First-principles data

defect chalcopyrite CdIn2Te4 (space group I-4) / Boltzmann equation in r2SCAN+rVV10 / wave-like tunneling fraction of the lattice thermal conductivity at 300 K from the Boltzmann transport equation with r2SCAN 1.71 % / ratio of κL in the most conductive direction to that in the least conductive at 300 K (Boltzmann transport, r²SCAN) 1.10 / lowest directional κL at 300 K (r2SCAN, phonon BTE) 2.57 W/mK / mean relative phonon linewidth at 300 K (BTE, r2SCAN) 1.20 % / BTE-calculated mean phonon thermal conductivity κph at 300 K using the r²SCAN functional 2.66 W/mK / average κ_lat (r2SCAN+vdW, 300 K, grain size 20 nm) 0.900 W/mK [expt.: thermal conductivity = 1.2 W/(m K) (300 K)]
Ti2SnO6 (space group P-31m) / Boltzmann equation in r2SCAN / wave-like tunneling fraction of the lattice thermal conductivity at 300 K from the Boltzmann transport equation with r2SCAN 8.00 % / ratio of κL in the most conductive direction to that in the least conductive at 300 K (Boltzmann transport, r²SCAN) 1.04 / lowest directional κL at 300 K (r2SCAN, phonon BTE) 7.93 W/mK / mean relative phonon linewidth at 300 K (BTE, r2SCAN) 5.50 % / Tr(κL)/3 (r2SCAN, T = 300 K) 8.17 W/mK
Mg5Te4S (space group I-4m2) / Boltzmann equation in r2SCAN+rVV10 / wave-like tunneling fraction of the lattice thermal conductivity at 300 K from the Boltzmann transport equation with r2SCAN 1.29 % / ratio of κL in the most conductive direction to that in the least conductive at 300 K (Boltzmann transport, r²SCAN) 1.54 / lowest directional κL at 300 K (r2SCAN+vdW) 5.60 W/mK / mean relative phonon linewidth at 300 K (BTE, r2SCAN) 0.91 % / BTE-calculated mean phonon thermal conductivity κph at 300 K using the r²SCAN functional 7.62 W/mK
P4S6 (space group P21/c) / Boltzmann equation in r2SCAN+rVV10 / wave-like tunneling fraction of the lattice thermal conductivity at 300 K from the Boltzmann transport equation with r2SCAN 17.00 % / lattice thermal conductivity anisotropy κ_max/κ_min at 300 K (dispersion-corrected r2SCAN) 1.3 / lowest directional κL at 300 K (r2SCAN, phonon BTE) 0.48 W/mK / mean fractional phonon linewidth ⟨Γ/ω⟩ at T = 300 K from vdW-corrected r²SCAN 1.8 % / BTE-calculated mean phonon thermal conductivity κph at 300 K using the r²SCAN functional 0.57 W/mK
luzonite-type In3GaAs4 (space group P-43m) / Boltzmann equation in r2SCAN+rVV10 / wave-like tunneling fraction of the lattice thermal conductivity at 300 K from the Boltzmann transport equation with r2SCAN 0.90 % / ratio of κL in the most conductive direction to that in the least conductive at 300 K (Boltzmann transport, r²SCAN) 1.00 / lowest directional κL at 300 K (r2SCAN, phonon BTE) 18.07 W/mK / mean fractional phonon linewidth ⟨Γ/ω⟩ at T = 300 K from vdW-corrected r²SCAN 1.0 % / BTE-calculated mean phonon thermal conductivity κph at 300 K using the r²SCAN functional 18.07 W/mK [expt.: Ga0.25In0.75As (alloy, F-43m): thermal conductivity = 0.08 W/(cm K) (polycrystal, 300 K)]
Mg4V2O9 (space group P-3c1) / Boltzmann equation in r2SCAN / wave-like tunneling fraction of the lattice thermal conductivity at 300 K from the Boltzmann transport equation with r2SCAN 18.48 % / ratio of κL in the most conductive direction to that in the least conductive at 300 K (Boltzmann transport, r²SCAN) 1.12 / lowest directional κL at 300 K (r2SCAN, phonon BTE) 4.57 W/mK / mean relative phonon linewidth at 300 K (BTE, r2SCAN) 2.92 % / BTE-calculated mean phonon thermal conductivity κph at 300 K using the r²SCAN functional 4.75 W/mK
cadmium telluride (CdTe) (space group P6422) / Boltzmann equation in r2SCAN+rVV10 / wave-like tunneling fraction of the lattice thermal conductivity at 300 K from the Boltzmann transport equation with r2SCAN 13.32 % / ratio of κL in the most conductive direction to that in the least conductive at 300 K (Boltzmann transport, r²SCAN) 1.18 / lowest directional κL at 300 K (r2SCAN, phonon BTE) 1.17 W/mK / mean relative phonon linewidth at 300 K (BTE, r2SCAN) 5.85 % / BTE-calculated mean phonon thermal conductivity κph at 300 K using the r²SCAN functional 1.24 W/mK [expt.: CdTe (F-43m): thermal conductivity = 7.5 W/(m K) (300 K)]
MgBe2Se3 (space group Cc) / Boltzmann equation in r2SCAN / wave-like tunneling fraction of the lattice thermal conductivity at 300 K from the Boltzmann transport equation with r2SCAN 0.98 % / ratio of κL in the most conductive direction to that in the least conductive at 300 K (Boltzmann transport, r²SCAN) 1.06 / lowest directional κL at 300 K (r2SCAN, phonon BTE) 18.99 W/mK / mean relative phonon linewidth at 300 K (BTE, r2SCAN) 0.60 % / Tr(κL)/3 (r2SCAN, T = 300 K) 19.4 W/mK
tetradymite-type Sb2Te2Se / Boltzmann equation in r2SCAN+rVV10 / wave-like tunneling fraction of the lattice thermal conductivity at 300 K from the Boltzmann transport equation with r2SCAN 8.00 % / ratio of κL in the most conductive direction to that in the least conductive at 300 K (Boltzmann transport, r²SCAN) 3.73 / lowest directional κL at 300 K (r2SCAN+vdW) 0.68 W/mK / mean fractional phonon linewidth ⟨Γ/ω⟩ at T = 300 K from vdW-corrected r²SCAN 3.4 % / BTE-calculated mean phonon thermal conductivity κph at 300 K using the r²SCAN functional 1.92 W/mK
TiGeTe4 (space group Cmc21) / Boltzmann equation in r2SCAN+rVV10 (remark: relaxed again to a volume 11% larger than its try's) / wave-like tunneling fraction of the lattice thermal conductivity at 300 K from the Boltzmann transport equation with r2SCAN 1.86 % / ratio of κL in the most conductive direction to that in the least conductive at 300 K (Boltzmann transport, r²SCAN) 7.32 / lowest directional κL at 300 K (r2SCAN, phonon BTE) 0.86 W/mK / mean relative phonon linewidth at 300 K (BTE, r2SCAN) 1.42 % / BTE-calculated mean phonon thermal conductivity κph at 300 K using the r²SCAN functional 3.11 W/mK
LiAg3O4 (space group P-43n) / Boltzmann equation in r2SCAN / wave-like tunneling fraction of the lattice thermal conductivity at 300 K from the Boltzmann transport equation with r2SCAN 7.90 % / mean relative phonon linewidth at 300 K (BTE, r2SCAN) 2.82 %
GdMgRuB6 (space group Pmma) / Boltzmann equation in r2SCAN / wave-like tunneling fraction of the lattice thermal conductivity at 300 K from the Boltzmann transport equation with r2SCAN 1.34 % / mean relative phonon linewidth at 300 K (BTE, r2SCAN) 0.45 %
AgCd2GaSe2S2 (space group Cm) / Boltzmann equation in r2SCAN+rVV10 / wave-like tunneling fraction of the lattice thermal conductivity at 300 K from the Boltzmann transport equation with r2SCAN 10.00 % / ratio of κL in the most conductive direction to that in the least conductive at 300 K (Boltzmann transport, r²SCAN) 1.53 / lowest directional κL at 300 K (r2SCAN, phonon BTE) 0.78 W/mK / mean relative phonon linewidth at 300 K (BTE, r2SCAN) 4.20 % / BTE-calculated mean phonon thermal conductivity κph at 300 K using the r²SCAN functional 0.97 W/mK